compound; symmetry; system; measured; theory; remark; result
AgVF6; R-3; Au_Ag, 1/4 substitution; -; DFT-r2SCAN; -; "unit-cell edge length a 5.138 Å; average distance from the impurity site to the 6 nearest atoms 2.381 Å; volumetric strain based on volume per atom 0.017 %"
perovskite CaSnO3; -; -; shear modulus = 88 GPa (powder, ultrasonic interferometry); rev-vdW-DF2; -; "aggregate shear modulus 80.2 GPa; isotropic Young's modulus 204 GPa; effective isotropic Poisson ratio 0.274; elastic stiffness c11 279 GPa; elastic stiffness c12 93.0 GPa; elastic stiffness c13 110 GPa"
Sc2Pd5Pt; Pbam; -; -; DFT-r2SCAN; -; D(EF) 0.65 per eV per atom
Fr2AgBiBr3Cl3; Fmm2; -; -; DFT-HSE06; -; calculated bandgap energy 2.4 eV
LaAs2; P21/c; (001) surface, 20.3 Å film; -; rSCAN; -; surface ionization potential 3.7 eV
LaPtI; P-3m1; +0.75% equibiaxial strain in (0001); -; rev-vdW-DF2; -; lowest zone-centre optic mode frequency (negative when imaginary) 44.73 cm-1
La3RhIn3Sn2; P-62m; -; -; DFT-HSE06; doubtful: it includes the strain energy of another functional's geometry; E_f -0.9 eV atom⁻¹
CaCdV2O7; C2; -; -; DFT-HSE06; -; E_f -2.5 eV atom⁻¹
Al7Te10; R32; -; -; r2SCAN+rVV10 and r2SCAN; -; "stiffness coefficient c11 42.2 GPa; stiffness coefficient c12 11.0 GPa; stiffness coefficient c13 12.7 GPa; stiffness coefficient c33 59.0 GPa; stiffness coefficient c44 16.6 GPa; stiffness coefficient c14 -1.6 GPa"
HfZrTiRh; Imm2; -; -; DFT-r2SCAN; -; "fractional change in magnetic moment per fractional change in volume 3.07; bulk modulus (K) 132 GPa"
Ca3TiTa3N8; R-3m; -; -; DFT-r2SCAN; -; resistivity–mean free path product along the worst axis 30.9 ×10⁻¹⁶ Ω m²
perovskite LaTiO3; Pnma; -; -; r2SCAN+U; -; "stiffness coefficient c44 92.1 GPa; stiffness coefficient c55 79.0 GPa; stiffness coefficient c66 70.9 GPa"
Y2Ir4InSi3; P-4m2; -; -; DFT-r2SCAN; -; "absorption cross section per unit volume of a small sphere in water from 400 to 700 nm 17 μm²/μm³; absorption cross section per unit volume of a small sphere in water from 700 to 1350 nm 5.8 μm²/μm³"
CuAg14Au; Amm2; -; -; DFT-r2SCAN; -; "average Bader volume per Cu atom 13.6 Å3; average Bader volume per Ag atom 17.0 Å3; average Bader volume per Au atom 19.9 Å3"
LaPdAl; Pnma; -; -; PET-OMat-S (machine-learned potential); -; atomic volume 22 Å³/atom
ScCo2; P63/mmc; -; -; DFT-r2SCAN; -; "orbital-resolved DOS at EF for Sc 3d (eV⁻¹ per Sc atom) 0.46; orbital-resolved DOS at EF for Co 3d (eV⁻¹ per Co atom) 0.86"
Zr6GeAs3P2; C2/m; -; -; DFT-r2SCAN; -; "EFG tensor eigenvalue Vzz for Ge 1.34 ×10²¹ V/m²; quadrupole asymmetry parameter for germanium 0.61; unsigned quadrupole coupling constant (QCC) of Ge 6.35 MHz; highest pure quadrupole resonance frequency of germanium 1.03 MHz; EFG tensor eigenvalue Vzz for P 0.13 ×10²¹ V/m²; quadrupole asymmetry parameter for phosphorus 0.39"
ordered Ga1.5Al0.5O3; R-3; -; -; DFT-r2SCAN; -; "αa (300 K) 6.1 10⁻⁶/K; coefficient of linear thermal expansion (CLTE) parallel to b at room temperature 6.1 10⁻⁶/K; c-axis CTE at room temperature 7.7 10⁻⁶/K"
moganite (SiO2); -; -; SiO2 (P42/mnm): highest zone-centre phonon = 966.2 cm⁻¹ (Raman); r2SCAN+D3(BJ)-ATM; without LO-TO splitting; maximum zone-center phonon frequency (no LO-TO splitting) 1199 cm-1
CaAuIn; Pnma; -; -; DFT-r2SCAN; -; r2SCAN work of adhesion to Al(111) 1.38 J m-2
ZrTiGe; I4/mmm; -; -; optB88-vdW; -; atomic volume 18 Å³/atom
ThCl4; I41/amd; -; formation enthalpy = -284.5 kcal/mol (298 K, solution calorimetry); r2SCAN+rVV10; -; E_f -2.6 eV atom⁻¹
Ti2CuPd5; I4/mmm; -; -; DFT-r2SCAN; -; atomic volume 15 Å³/atom
LaC2; C2/c; -; -; DFT-r2SCAN; -; "interband imaginary permittivity ε″ at 0.5 eV 45; interband imaginary permittivity ε″ at 0.75 eV 13; interband imaginary permittivity ε″ at 1 eV 5.0; interband imaginary permittivity ε″ at 1.25 eV 5.7; interband imaginary permittivity ε″ at 1.5 eV 8.0; interband imaginary permittivity ε″ at 2 eV 2.1"